We ran r2SCAN+rVV10 on rhombohedral BaBi$_{2}$SnS$_{6}$ [R3] and found that its occupation n_5p per Ba atom is 6.0, its band center ε_5p − E$_{VBM}$ of occupied Ba states is -12.45 eV, its occupation n_6s per Bi atom is 1.9, its band center ε_6s − E$_{VBM}$ of occupied Bi states is -10.16 eV, its occupation n_6p per Bi atom is 2.2 and its occupation n_5s per Sn atom is 1.2.
We ran rVV10 on an atomically thin sheet of orthorhombic ScInS$_{3}$ [Cmc2$_{1}$] (2-layer slab) and found that its surface ionization energy is 6.5 eV.
We ran r2SCAN meta-GGA on tetragonal V$_{5}$RhPd$_{4}$ [P4/mmm] and found that its volume is 14 Å³/atom.
We ran r2SCAN meta-GGA on monoclinic Ag$_{4}$Al$_{3}$ [Cm] and found that its DOS at the Fermi level is 0.32 per eV per atom.
We ran HSE12 on the (110) face of tetragonal Ti$_{2}$Fe [I4/mmm] (10.4 Å thick film) and found that its electron work function is 4.2 eV.
We ran r2SCAN meta-GGA on rhombohedral PdAu$_{2}$Zn$_{2}$ [R$\bar{3}$m] (P = 3 GPa) and found that its ΔV/V$_{0}$ is -2.047 %.
We ran r2SCAN meta-GGA on tetragonal Pt$_{12}$Ga$_{3}$Sb [P4/mmm] and found that its Pt 5d partial density of states at the Fermi level per eV per Pt atom is 0.58, its Ga 4s partial density of states at the Fermi level per eV per Ga atom is 0.002, its Ga 4p partial density of states at the Fermi level per eV per Ga atom is 0.014, its Sb 5s partial density of states at the Fermi level per eV per Sb atom is 0.001 and its Sb 5p partial density of states at the Fermi level per eV per Sb atom is 0.037.
When K2Ir(NH3)Cl5 [Pnma] is calculated with r2SCAN meta-GGA, the spin-orbit-corrected cohesive energy E$_{coh}$ is 3.39 eV per atom.
We ran r2SCAN+U on hexagonal FeInO$_{3}$ and found that its volume is 12 Å³/atom. Experiment gives it a volume of 11.67 Å³/atom (296 K, diffraction).
When TlFe(PO4)2 [C2/m] is calculated with r2SCAN+U shifted to the HSE06 gap, the static index of refraction (electronic only) is 1.88, the optical permittivity ε$_{opt}$ is 3.54, the 589 nm refractive index is 1.94, the Δn(λ → ∞) is 0.133, the birefringence at 589 nm is 0.157 and the Abbe's number is 20.
We ran r2SCAN meta-GGA on SrPd2In [P63/mmc] and found that its second-order elastic constant C$_{11}$ is 122 GPa, its second-order elastic constant C$_{12}$ is 57.6 GPa, its second-order elastic constant C$_{13}$ is 20.8 GPa, its second-order elastic constant C$_{33}$ is 55.4 GPa and its second-order elastic constant C$_{44}$ is 17.9 GPa.
When the (0001) surface of Fe3SnGe [R-3m] (ending in half a plane of Sn over Fe3Ge) is calculated with r2SCAN meta-GGA, the isotropic part of the surface stress tensor (positive for tension) is 1.9 N/m.
When orthorhombic Ni$_{12}$SnB$_{5}$ [Immm] is calculated with r2SCAN meta-GGA, the unscreened free-electron (Drude) plasma energy is 2.82 eV, the lowest principal unscreened plasma frequency is 2.58 eV, the energy of the lowest plasmon mode is 18.24 eV, the quasi-static Q$_{LSPR}$ (−ε$_{1}$/ε$_{2}$) at 633 nm is 0.33, the solar absorptance α$_{s}$ (opaque) is 37 % and the luminous transmittance T$_{lum}$ for a 10 nm thin film is 25 %.
We ran r2SCAN+rVV10 on monoclinic Rb$_{6}$Br$_{2}$Cl$_{3}$F [C2/m] and found that its occupation n_2p per F atom is 5.8 and its band center ε_2p − E$_{VBM}$ of occupied F states is -0.92 eV.
We ran Boltzmann equation in r2SCAN on cubic PaCoSn [F$\bar{4}$3m] (temperature: 300) and found that its direction-averaged lattice contribution to the thermal conductivity at 300 K from Boltzmann transport theory at the r2SCAN level is 14.11 W/m-K, its lattice contribution to the thermal conductivity along the least conducting axis at 300 K, calculated by solving the BTE with the r²SCAN functional is 14.11 W/m-K, its κ$_{ph}$ anisotropy ratio (max/min, 300 K, r2SCAN-BTE) is 1.00, its mean fractional phonon linewidth at T = 300 K from r²SCAN Boltzmann transport calculations is 0.70 % and its off-diagonal share of the lattice thermal conductivity at 300 K from r2SCAN Boltzmann transport is 1.00 %.
We ran r2SCAN meta-GGA on monoclinic In$_{2}$Rh$_{3}$O$_{8}$ [C2/m] and found that its ω$_{p}$ is 0.74 eV, its r.m.s. Fermi speed is 0.87 ×10⁵ m/s, its bulk resistivity × electron mean free path is 85.6 ×10⁻¹⁶ Ω m², its minimum plasma frequency is 0.59 eV, its largest principal value of ω$_{p}$ is 0.93 eV and its ρ × λ (best axis) is 54.3 ×10⁻¹⁶ Ω m².
We ran r2SCAN meta-GGA on MgPd4Zn5 [P4/mmm] and found that its DOS at the Fermi level is 0.30 per eV per atom.
We ran r2SCAN+rVV10 and r2SCAN on tetragonal CsAuCl$_{3}$ perovskite [I4/mmm] and found that its strongest IR peak position is 327 1/cm, its IR intensity of the most intense mode is 89.2 km/mol, its total IR intensity is 313 km/mol and its frequency of the highest polar LO mode is 340 1/cm.
We ran r2SCAN meta-GGA on trigonal Ga$_{3}$AlN$_{3}$As [P3m1] and found that its volume is 14 Å³/atom.
We ran r2SCAN meta-GGA on orthorhombic KPd$_{2}$Hg$_{3}$ [Cmcm] and found that its volume is 24 Å³/atom.
When monoclinic TlFeSe$_{2}$ [C2/m] is calculated with r2SCAN+rVV10, the rms displacement u$_{rms}$ of Se along [100] at T = 298 K is 0.155 Å, the Se rms displacement from equilibrium along b, ⟨u_b²⟩^(1/2), at 298 K is 0.140 Å and the root-mean-square displacement of selenium along the c axis at 298 K is 0.161 Å.
We ran r2SCAN+rVV10 on rhombohedral SiAsTe$_{3}$ [R$\bar{3}$] and found that its rms atomic displacement of silicon per Cartesian direction at 298 K is 0.131 Å, its rms atomic displacement of arsenic per Cartesian direction at 298 K is 0.155 Å and its rms atomic displacement of tellurium per Cartesian direction at 298 K is 0.134 Å.
When hexagonal YNi$_{2}$Ga$_{3}$ [P6/mmm] is calculated with r2SCAN meta-GGA, the ε$_{2}$ at 3 eV excluding the intraband (Drude) term is 13 and the ε$_{2}$ at 5 eV excluding the intraband (Drude) term is 10.
When monoclinic SiSe$_{2}$ [P2$_{1}$/c] (T = 300 K) is calculated with r2SCAN+rVV10, the median speed of the phonons responsible for heat conduction along the hardest heat-flow direction is 0.92 km/s and the median lifetime of heat-carrying phonons along the direction of lowest thermal conductivity is 13 ps.